Simulation summary

η-carbide Mo3Co3C
functional: r²SCAN
V/N: 12.1 A^3/atom

LiAg3O4 (P-43n)
functional: r²SCAN
V/N: 12.1 A^3/atom

ZrNb3 (Cmcm)
functional: r²SCAN
V/N: 19.2 A^3/atom

PdAl4F15 (C2)
functional: r²SCAN
V/N: 11.0 A^3/atom

PbMn15O4F24 (Cm)
functional: r²SCAN+U
V/N: 12.4 A^3/atom

Ba2SrS3 (P-3m1)
functional: LDA
V/N: 29.2 A^3/atom

Cs2HgTe2 (I4/mmm)
functional: r²SCAN+rVV10
V/N: 54.7 A^3/atom

zircon-type holmium phosphate
functional: r²SCAN
V/N: 11.8 A^3/atom
observed: volume 11.86 Å³/atom (diffraction)

CsHgInF6 (Imma)
functional: r²SCAN
V/N: 19.4 A^3/atom

LiAgHfTe3 (P21/m)
functional: r²SCAN+rVV10
V/N: 26.7 A^3/atom

RbNaAuSb (Ama2)
functional: GGA-PBEsol
V/N: 31.4 A^3/atom

Ti8Pb (I4/mmm)
functional: r²SCAN
V/N: 18.0 A^3/atom